DFT results

## BiCu3S4 (space group I-42m)
DFT-r2SCAN results
pressure coefficient dω/dp of the highest optical phonon: 6.9 cm-1/GPa
mode Grüneisen parameter γ of the highest optical phonon: 1.74
lowest mode Grüneisen constant from 50 cm-1 upwards: -1.4
B: 75 GPa

## two-layer pseudowollastonite (CaSiO3) (space group C2/c)
DFT-r2SCAN results
pressure coefficient dω/dp of the highest optical phonon: 6.9 cm-1/GPa
mode Grüneisen parameter γ of the highest optical phonon: 0.52
lowest mode Grüneisen constant from 50 cm-1 upwards: -0.09
B: 87 GPa
experimental value: bulk modulus = 76 GPa (single crystal, single-crystal XRD in diamond anvil cell to 13.6 GPa)

## CuAl (space group Pnma)
DFT-r2SCAN results
pressure coefficient dω/dp of the highest optical phonon: 5.8 cm-1/GPa
mode Grüneisen parameter γ of the highest optical phonon: 1.90
lowest mode Grüneisen constant from 50 cm-1 upwards: 0.4
B: 115 GPa

## 2H-MoSeS (space group P63mc)
r2SCAN+rVV10 results
pressure coefficient dω/dp of the highest optical phonon: 2.9 cm-1/GPa
mode Grüneisen parameter γ of the highest optical phonon: 0.27
lowest mode Grüneisen constant from 50 cm-1 upwards: 0.18
B: 41 GPa